- ordered SrIn$_{0.25}$Al$_{0.75}$ (Pmm2, no. 25): r²SCAN (ρλ)_max (worst transport axis) 68.0 ×10⁻¹⁶ Ω m²
- Ba$_2$Ag$_3$In$_6$ (P-62m, no. 189): r²SCAN average Bader charge of Ba 1.28 e, average Bader charge of Ag -0.68 e, average Bader charge of In -0.09 e
- Ba$_6$Ca$_6$Mg(CO$_3$)$_{13}$ (R3, no. 146): an estimate of Ce³⁺'s light (PBEsol ΔSCF and a learned potential's force constants) estimated Stokes shift of the Ce³⁺ emission 0.28 eV, estimated bandwidth of each component of the Ce³⁺ emission doublet at room temperature 217 meV
- UPdSb (P63/mmc): r²SCAN ρ 10.9 g/cm^3
- Rb$_3$CaCu$_2$F$_9$ (C2, no. 5): r2SCAN+U distance to the convex hull 15 meV per atom, ρ 4.36 g/cm^3
- MoRh$_6$Zn$_5$ (Cmmm, no. 65): r²SCAN real relative permittivity (n² − k²) at 633 nm 5.3, optical dielectric constant (imaginary part, 633 nm) 33
- Mn$_2$CrTi$_3$(PO$_4$)$_6$ (R3, no. 146): r2SCAN+U conduction-band density-of-states effective mass 8.4 m_0, effective density of states in the conduction band at room temperature 6.1e+20 cm⁻³, separation between the lowest conduction band and the next one of the same spin 0.12 eV, opposite-spin CB edge relative to the overall CB minimum 0.18 eV, m$_{dh}$* 15 m_0, N$_v$ at room temperature 1.5e+21 cm⁻³
- Ba$_2$Mg(BO$_3$)$_2$ (R-3m, no. 166), oxygen monovacancy: r2SCAN with HSE06 band edges FWHM at room temperature of the luminescence from electron capture by a centre of charge +1 0.78 eV
- Sc$_4$PdNi$_2$Cu (R-3m, no. 166), +1.5% [0001]/[1-100] shear strain: HSE12s D(E) averaged from about 0.2 eV below to about 0.2 eV above E$_F$ 0.506 states/eV per atom, energy relative to the unstrained structure 0.526 meV per atom, stress in shear 0.679 GPa
- InSbSe$_3$ (P3m1, no. 156), isolated sheet, layer count 3: HSE06+D3 cleavage energy 0.26 J/m²
- C$_2$H$_6$O$_6$Sr (P2$_1$2$_1$2$_1$, no. 19): r2SCAN+rVV10 H–O nearest-neighbor distance 0.99 angstrom, H–C nearest-neighbor distance 1.10 angstrom, C–O nearest-neighbor distance 1.25 angstrom, Sr–O nearest-neighbor distance 2.51 angstrom
- Zr2C (R-3m), spin-orbit: if heavy: r²SCAN r2SCAN electron-phonon resistivity at room temperature in the lowest-resistivity direction, including any SOC correction 20.87 micro-ohm cm, resistivity anisotropy ρ$_{max}$/ρ$_{min}$ (r2SCAN, with any spin-orbit correction) 2.13, electron-phonon resistivity at 77 K in the Ziman approximation 2.79 micro-ohm cm, phonon-limited TCR at room temperature (r2SCAN, including any SOC correction) 0.410 % per K, electron transport relaxation time τ$_{tr}$ at room temperature (Drude model, r2SCAN, incl. any SOC correction) 12.4 fs, plasma frequency ω$_p$ (r²SCAN, with any spin-orbit correction) 3.95 eV